Simulation summary

Compound & Space group & Case & Functional & Remark & Result \\
\hline
Sb$_{2}$(HPO$_{3}$)$_{3}$ & #2 & - & r²SCAN & - & elastic constant (C11) 25.7 GPa; elastic constant (C12) 6.9 GPa; elastic constant (C13) 11.5 GPa; elastic constant (C22) 63.6 GPa; elastic constant (C23) 20.7 GPa; elastic constant (C33) 44.5 GPa \\
zinc-blende boron nitride & - & O substitutional on N complexed with a B-site vacancy & HSE & v_B(-3) may not be converged & binding energy (positive if they attract) (Fermi level at the conduction band's bottom) 3.39 eV \\
BaHOBr & #186 & - & HSE & - & formation energy -2.17 eV/atom \\
Mg6Ir & Cmcm & (001) surface, ending in 2 Mg over Mg and, on the other side, ending in Mg over Mg2Ir & r²SCAN & - & mean surface energy 1.04 J/m²; mean tensile surface stress averaged over directions 1.2 N/m \\
film of tetragonal TiAl(110) on tetragonal MgSb$_{2}$O$_{6}$(100) & - & - & r2SCAN+rVV10 with HSE06 band edges & this method failed a lab check: a barrier's change between two metals on one substrate & electron barrier -0.209 eV; hole barrier 3.48 eV \\
KTlCdBr6 & P312 & - & r2SCAN+rVV10 & - & nearest neighbours (Tl–Br) 2.76 Å; nearest neighbours (Cd–Br) 2.77 Å; nearest neighbours (K–Br) 3.22 Å \\
Sr$_{3}$Ta$_{6}$Si$_{4}$O$_{26}$ & #189 & - & r²SCAN & - & quadrupole coupling size (Ta) 1695 MHz; highest NQR line (Ta) 362 MHz; field gradient Vzz (Si) 0.29 ×10²¹ V/m²; field gradient's asymmetry (Si) 0.00 \\
AgCdVSO3 & P1 & on the lattice of AgZnVSO3 & MACE-MPA-0 (machine-learned potential) & - & lowest optical phonon at the zone centre (negative if imaginary) 39.67 cm⁻¹ \\
Cs2LuYSi2S8 & C2 & - & an estimate of Ce³⁺'s light (PBEsol ΔSCF and a learned potential's force constants) & - & estimated Stokes shift of Ce³⁺ 0.28 eV; estimated width of each of Ce³⁺'s two emission bands at 300 K 209 meV \\
Mg$_{6}$Pt$_{5}$Ag (001) & #10 & d$_{slab}$ = 13.7 Å & r2SCAN+D3(BJ) & - & calculated band gap 0.00 eV \\
Sc$_{2}$MnInC & #123 & - & r²SCAN & - & quadrupole coupling size (Mn) 91.0 MHz; highest NQR line (Mn) 27.3 MHz; field gradient Vzz (In) -6.82 ×10²¹ V/m²; field gradient's asymmetry (In) 0.00; quadrupole coupling size (In) 127 MHz; highest NQR line (In) 21.2 MHz \\
AgCuTlInTe$_{4}$ & #82 & - & r²SCAN & - & formation energy -0.27 eV/atom \\
FeCoPd$_{6}$ & #123 & - & GGA-PBEsol & - & lattice constant a 3.811 Å; lattice constant c 7.635 Å; density 11.28 g/cm³; mean distance to the nearest neighbour 2.695 Å; shortest distance from Co to its first shell of neighbours 2.694 Å; longest distance from Co to its first shell of neighbours 2.695 Å \\
BaAg2GeSSe3 & P1 & +2% uniaxial strain along [100], other dimensions held & r²SCAN & - & lowest optical phonon at the zone centre (negative if imaginary) 34.74 cm⁻¹ \\
RhCu$_{5}$ (10$\bar{1}$0) & #155 & d$_{slab}$ = 6.4 Å & HSE12 & - & calculated band gap 0.00 eV \\
LaAgSi$_{2}$ & #63 & - & GGA-PBEsol & - & volume 19.7 Å³/atom \\
Ti$_{2}$CoZn$_{2}$ & #139 & - & r²SCAN & - & nearest neighbours (Ti–Co) 2.58 Å; nearest neighbours (Zn–Zn) 2.61 Å \\
Mo$_{3}$Si$_{0.5}$Ga$_{0.5}$ & #223 & random alloy & r²SCAN & - & volume 14.8 Å³/atom \\
tetragonal HfSiO$_{4}$(101)/cubic RbHgF$_{3}$(110) heterojunction & - & - & r2SCAN+rVV10 with HSE06 band edges & - & valence offset (film less substrate) -0.24 eV; conduction offset (film less substrate) 4.82 eV \\
Hf3Co2Li3 & P-62m & - & r²SCAN & - & formation energy 0.01 eV/atom \\
TiCoP & #62 & - & HSE06 + spin-orbit coupling & - & undoped carriers of each sign (300 K) 2.3e+20 per cm³; undoped carriers of each sign (600 K) 3.6e+20 per cm³; undoped carriers of each sign (900 K) 5.7e+20 per cm³ \\
AgCuHgGeSe$_{4}$ & #82 & holes & r2SCAN + spin-orbit coupling & The undoped crystal's own electrons and holes change the coefficient by 10 μV/K or more up to 10¹⁹ per cm³ at 300 K, up to 10²⁰ at 600 K and up to 10²⁰ at 900 K, and the second set's often at heavier doping and lower temperature too. Those values, of which some even have their sign reversed, hang on the gap, and on giving electrons and holes the same relaxation time. r2SCAN can close a real gap & highest power factor over relaxation time (300 K) 13 ×10¹⁰ W/(m K² s); highest power factor over relaxation time (600 K) 39 ×10¹⁰ W/(m K² s); highest power factor over relaxation time (900 K) 63 ×10¹⁰ W/(m K² s) \\
Mo(110) on ZnTiO3(10−14) (ilmenite structure) & - & - & r2SCAN+rVV10 & this method failed a lab check: a work of adhesion's change between two substrates & work of separation 2.24 J/m²; work of adhesion (at most twice the metal's surface energy) 2.24 J/m²; contact angle 110 degrees \\
CaAl2Si2-type BaMg$_{2}$As$_{2}$ & - & C substitutional on As & r2SCAN+rVV10 with HSE06 band edges & - & transition level above valence band (0/-1) 0.56 eV; transition level below conduction band (0/-1) 1.11 eV \\